Computed values

Q: What does r²SCAN give for RbAsF6 (space group R-3)?
A: The vibrational entropy (50 K) is 38.4 J/(mol K), the vibrational entropy (100 K) is 86.4 J/(mol K), the vibrational entropy (200 K) is 161.6 J/(mol K), the vibrational entropy (298 K) is 219.2 J/(mol K), the vibrational entropy (600 K) is 341.6 J/(mol K) and the vibrational entropy (1000 K) is 439.2 J/(mol K).
Measurements on it find a standard entropy of 224.5 J/(mol K) (298.15 K, adiabatic calorimetry).

Q: What does r²SCAN give for manganese ruthenium nitride (Mn<sub>3</sub>RuN) (space group Pmmm)?
A: The energy above hull is 61 meV/atom, the cohesive energy is 4.45 eV/atom, the states at Fermi level is 0.54 per eV per atom, the unenhanced Sommerfeld coefficient is 6.40 mJ/(mol K²) and the density is 7.85 g/cm³.

Task: estimate the r²SCAN result for ZrS (space group P4/nmm).
Answer: isochoric heat capacity (50 K) 11.8 J/(mol K), isochoric heat capacity (100 K) 27.2 J/(mol K), isochoric heat capacity (200 K) 41.4 J/(mol K), isochoric heat capacity (298 K) 45.6 J/(mol K), isochoric heat capacity (600 K) 48.8 J/(mol K) and isochoric heat capacity (1000 K) 49.4 J/(mol K)

Q: What does r²SCAN give for Hf<sub>2</sub>NiIr<sub>5</sub> intermetallic (space group Pbam)?
A: The energy above hull is 6 meV/atom, the cohesive energy is 7.41 eV/atom, the states at Fermi level is 0.56 per eV per atom, the unenhanced Sommerfeld coefficient is 10.56 mJ/(mol K²), the density is 19.11 g/cm³ and the formation energy with spin-orbit coupling is -0.783 eV/atom.

Task: estimate the PBEsol result for Ti<sub>3</sub>W<sub>5</sub> intermetallic (space group Im-3m).
Answer: lowest optical phonon at the zone centre (negative if imaginary) 115.5 cm⁻¹, mean linear thermal expansion coefficient at 300 K 6.267 10⁻⁶/K, mean Grüneisen parameter at 300 K 1.700, heat capacity at constant pressure at 300 K 195.76 J/(mol K) and entropy at 298.15 K 267.68 J/(mol K)

Q: What does PBEsol+DMFT give for scandium niobium iron germanide (ScNbFeGe<sub>2</sub>) (space group C2/m)?
A: The electronic heat capacity coefficient γ is 11.735 mJ/(mol K²).

Task: estimate the PBEsol+DMFT result for a 2D sheet of Ti<sub>2</sub>CF<sub>2</sub> (space group P-3m1) (1-layer slab).
Answer: electronic heat capacity coefficient γ 6.340 mJ/(mol K²)

Task: estimate the PBEsol+DMFT result for Ti<sub>4</sub>MnCo<sub>3</sub> intermetallic (space group P4/mmm).
Answer: electronic heat capacity coefficient γ 23.928 mJ/(mol K²)

Task: estimate the PBEsol+DMFT result for Ta4RhGa (space group I422).
Answer: electronic heat capacity coefficient γ 13.512 mJ/(mol K²)

Task: estimate the r²SCAN result for Ca<sub>2</sub>RhIr<sub>3</sub>Ga<sub>4</sub> intermetallic (space group P-4m2).
Answer: energy above hull 0.0 meV/atom, cohesive energy 4.93 eV/atom, states at Fermi level 0.33 per eV per atom, unenhanced Sommerfeld coefficient 7.7 mJ/(mol K²), density 9.51 g/cm³ and formation energy with spin-orbit coupling -0.674 eV/atom

Q: What does PET-OMAD-S (machine-learned potential) give for RhRuAl<sub>2</sub> intermetallic (space group Fm-3m)?
A: The lowest optical phonon at the zone centre (negative if imaginary) is 210.7 cm⁻¹, the mean linear thermal expansion coefficient at 300 K is 8.566 10⁻⁶/K, the mean Grüneisen parameter at 300 K is 1.806, the heat capacity at constant pressure at 300 K is 89.72 J/(mol K) and the entropy at 298.15 K is 97.72 J/(mol K).

Q: What does PBEsol+DMFT give for Ni3AlTe4 (space group I-42m)?
A: The electronic heat capacity coefficient γ is 21.464 mJ/(mol K²).

Task: estimate the PET-MAD, harmonic, on a structure that the potential relaxed and DFT didn't result for Sc2SbTe5 (space group Pm).
Answer: ratio of the lowest phonon gap's upper edge to its lower (1 if there is no gap) by a learned potential 1, zero-point energy by a learned potential 20.9 meV per atom and vibrational entropy at 298 K by a learned potential 352.0 J/(mol K)

Task: estimate the r²SCAN result for palladium tin antimonide (PdSnSb) (space group F-43m).
Answer: energy above hull 82 meV/atom, cohesive energy 3.57 eV/atom, states at Fermi level 0.56 per eV per atom, unenhanced Sommerfeld coefficient 3.96 mJ/(mol K²), density 8.20 g/cm³ and formation energy with spin-orbit coupling -0.258 eV/atom

Task: estimate the PBEsol result for ZnAl2Te4 (space group I-4).
Answer: lowest optical phonon at the zone centre (negative if imaginary) 60.60 cm⁻¹, mean linear thermal expansion coefficient at 300 K 8.166 10⁻⁶/K, mean Grüneisen parameter at 300 K 0.648, heat capacity at constant pressure at 300 K 164.71 J/(mol K) and entropy at 298.15 K 272.37 J/(mol K)

Task: estimate the r²SCAN result for lanthanum iron germanide (LaFe<sub>9</sub>Ge<sub>4</sub>) (space group I4/mcm).
Answer: energy above hull 38 meV/atom, cohesive energy 4.57 eV/atom, states at Fermi level 0.61 per eV per atom, unenhanced Sommerfeld coefficient 20.3 mJ/(mol K²) and density 7.61 g/cm³

Task: estimate the r²SCAN result for Ca<sub>3</sub>Sc<sub>2</sub>Ge<sub>3</sub>O<sub>12</sub> (space group Ia-3d).
Answer: vibrational entropy (50 K) 12 J/(mol K), vibrational entropy (100 K) 68 J/(mol K), vibrational entropy (200 K) 216 J/(mol K), vibrational entropy (298 K) 350 J/(mol K), vibrational entropy (600 K) 646 J/(mol K) and vibrational entropy (1000 K) 886 J/(mol K)

Q: What does PBEsol+DMFT give for Lu<sub>3</sub>Ni<sub>2</sub>Au intermetallic (space group P4/mmm)?
A: The electronic heat capacity coefficient γ is 10.374 mJ/(mol K²).

Task: estimate the r²SCAN result for Sr<sub>3</sub>Ru<sub>2</sub>Sn<sub>7</sub> intermetallic (space group Cmmm).
Answer: energy above hull 51 meV/atom, cohesive energy 3.83 eV/atom, states at Fermi level 0.60 per eV per atom, unenhanced Sommerfeld coefficient 16.9 mJ/(mol K²), density 6.71 g/cm³ and formation energy with spin-orbit coupling -0.431 eV/atom

Q: What does PBEsol+DMFT give for WMn2Ga (space group Fm-3m)?
A: The electronic heat capacity coefficient γ is 16.184 mJ/(mol K²).

Task: estimate the r²SCAN result for YAu3Al2 (space group Cmmm).
Answer: energy above hull 43 meV/atom, cohesive energy 4.27 eV/atom, states at Fermi level 0.35 per eV per atom, unenhanced Sommerfeld coefficient 4.98 mJ/(mol K²), density 10.81 g/cm³ and formation energy with spin-orbit coupling -0.699 eV/atom

Q: What does PBEsol+DMFT give for ordered Ta<sub>0.5</sub>Nb<sub>0.5</sub>S<sub>2</sub> (space group P-3m1) (1/1 superlattice)?
A: The electronic heat capacity coefficient γ is 4.857 mJ/(mol K²).

Q: What does r²SCAN give for DyZn<sub>2</sub> intermetallic (space group Imma)?
A: The vibrational entropy (50 K) is 16.8 J/(mol K), the vibrational entropy (100 K) is 48.6 J/(mol K), the vibrational entropy (200 K) is 93.3 J/(mol K), the vibrational entropy (298 K) is 121.8 J/(mol K), the vibrational entropy (600 K) is 173.1 J/(mol K) and the vibrational entropy (1000 K) is 211.2 J/(mol K).

Task: estimate the r²SCAN result for La2Y3Mg (space group P-1).
Answer: energy above hull 58 meV/atom, cohesive energy 3.64 eV/atom, states at Fermi level 1.13 per eV per atom, unenhanced Sommerfeld coefficient 16.02 mJ/(mol K²) and density 4.77 g/cm³